{"formula": "Ag2BaS3SnTe", "sg": "P1", "xc": "r2SCAN meta-GGA", "remark": "signs depend on the cell's orientation", "second-harmonic coefficient (d22) [pm/V]": -26.7, "second-harmonic coefficient (d32) [pm/V]": 18.6, "second-harmonic coefficient (d23) [pm/V]": 16.7, "second-harmonic coefficient (d12) [pm/V]": 13.5, "second-harmonic coefficient (d13) [pm/V]": 7.41, "second-harmonic coefficient (d31) [pm/V]": -6.95}
{"formula": "MgO6Rh2Ru", "sg": "R3", "xc": "r2SCAN meta-GGA", "quadrupole coupling size (Ru) [MHz]": 198, "highest NQR line (Ru) [MHz]": 59.0}
{"formula": "As2CsRu2", "sg": "I4/mmm", "xc": "r2SCAN meta-GGA", "unscreened plasma energy of free electrons [eV]": 3.03, "least unscreened plasma energy over polarisations [eV]": 1.39, "lowest plasmon [eV]": 13.82, "sunlight absorbed by an opaque piece [%]": 61, "daylight through a 10 nm film [%]": 31, "width of hyperbolic range [eV]": 0.00}
{"formula": "F8FeMn2", "sg": "I-42m", "xc": "r2SCAN+U", "states at the Fermi level per eV per atom of its element (Mn 3d)": 0.51, "states at the Fermi level per eV per atom of its element (Fe 3d)": 0.064, "states at the Fermi level per eV per atom of its element (F 2p)": 0.060}
{"formula": "As5Ca12N2", "sg": "C2/m", "xc": "r2SCAN+rVV10", "states at the Fermi level per eV per atom of its element (Ca 3d)": 0.29, "states at the Fermi level per eV per atom of its element (As 4s)": 0.018, "states at the Fermi level per eV per atom of its element (As 4p)": 0.090, "states at the Fermi level per eV per atom of its element (N 2p)": 0.060}
{"formula": "cubic CaZrF6", "sg": "Fm-3m", "case": "(001) surface, 12.8 Å film", "xc": "r2SCAN meta-GGA", "surface electron affinity [eV]": 2.57}
{"formula": "BaSrAl2", "sg": "Cmcm", "case": "(110) surface, 8.8 Å film", "xc": "r2SCAN meta-GGA", "density of states within about 0.2 eV of the Fermi level [states/eV per atom]": 1.081}
{"formula": "Ca6O8Pb", "sg": "Fm-3m", "xc": "r2SCAN meta-GGA", "volume [Å³ per atom]": 14.7}
{"formula": "ordered Hf0.5Ti0.5In", "sg": "P4/mmm", "xc": "r2SCAN meta-GGA", "log moment slope with log volume": 2.89, "hydrostatic bulk modulus [GPa]": 98.1}
{"formula": "P3221 SiO2(01-11) on Pnma Ca2SiO4(100)", "xc": "r2SCAN+rVV10", "shortest distance across [Å]": 1.64}
{"formula": "Ir6TaW", "sg": "P-6m2", "xc": "r2SCAN meta-GGA", "elastic constant (C11) [GPa]": 657, "elastic constant (C12) [GPa]": 210, "elastic constant (C13) [GPa]": 212, "elastic constant (C33) [GPa]": 715, "elastic constant (C44) [GPa]": 183}
{"formula": "AlBaLaS4", "sg": "P2_1/m", "xc": "r2SCAN+rVV10", "remark": "elastically unstable", "elastic constant (C44) [GPa]": 21.1, "elastic constant (C55) [GPa]": 32.2, "elastic constant (C66) [GPa]": -3.0, "elastic constant (C15) [GPa]": -21.3, "elastic constant (C25) [GPa]": 0.5, "elastic constant (C35) [GPa]": 1.7}
{"formula": "Ni2S3Sn", "sg": "P-3m1", "xc": "r2SCAN meta-GGA", "band centre from the Fermi level (filled shells, S 3p) [eV]": -4.10}
{"formula": "TaFeP2", "sg": "Pnma", "xc": "r2SCAN meta-GGA", "states at Fermi level with spin-orbit coupling [per eV per atom]": 0.41, "cohesive energy with spin-orbit coupling [eV/atom]": 5.36}
{"formula": "Ni2In-type GaMnPt", "xc": "revPBE+D3", "lattice constant a [Å]": 4.295, "lattice constant c [Å]": 5.388, "experimental value": "a = 4.331, c = 5.574 Å (300 K, neutron powder diffraction)"}
{"formula": "Rb2CrCl4", "sg": "Cmce", "xc": "r2SCAN+U+rVV10", "electron mass (along c) [m_e]": 1.1, "electron mass (along b) [m_e]": 1.2, "electron mass (along a) [m_e]": 6.5}
{"formula": "lead chloride hydroxide (Pb(OH)Cl)", "sg": "Pnma", "xc": "r2SCAN meta-GGA", "bulk modulus [GPa]": 33}
{"formula": "CrSiF6", "sg": "P-1", "case": "at 600 K", "xc": "r2SCAN+U", "lattice thermal conductivity (a) [W/(m K)]": 2.1, "lattice thermal conductivity (b) [W/(m K)]": 1.9, "lattice thermal conductivity (c) [W/(m K)]": 2.9}
{"formula": "C4H8CdCl2N8", "sg": "P2_1/c", "xc": "r2SCAN+rVV10", "energy above hull [meV/atom]": 93, "cohesive energy [eV/atom]": 4.31, "density [g/cm³]": 2.25}
{"formula": "Ag2HgS2SnTe2", "sg": "C2", "case": "Se at the S position (SeS), 1 out of 8", "xc": "r2SCAN meta-GGA", "lattice constant a [Å]": 13.79, "lattice constant b [Å]": 6.109, "lattice constant c [Å]": 6.110, "mean distance from the doped site to its 4 nearest neighbours [Å]": 2.650, "change in volume per atom [%]": 0.839}
{"formula": "CoPdSi", "sg": "P4/nmm", "xc": "r2SCAN+rVV10", "density of states within about 0.4 eV of the Fermi level [states/eV per atom]": 0.792}
{"formula": "BaGa4O7", "sg": "Pmn21", "case": "electrons", "xc": "r2SCAN + SOC", "Seebeck coefficient at 600 K (doping 1e+18 per cm³) [μV/K]": -452, "Seebeck coefficient at 600 K (doping 1e+19 per cm³) [μV/K]": -258, "Seebeck coefficient at 600 K (doping 1e+20 per cm³) [μV/K]": -98}
{"formula": "NbTaW", "sg": "Cmcm", "xc": "r2SCAN meta-GGA", "nearest neighbours (Nb–W) [Å]": 2.78, "nearest neighbours (Ta–W) [Å]": 2.78}
{"formula": "AsCaLi", "sg": "Pnma", "xc": "r2SCAN+rVV10", "net moment [μB per atom]": 0.00}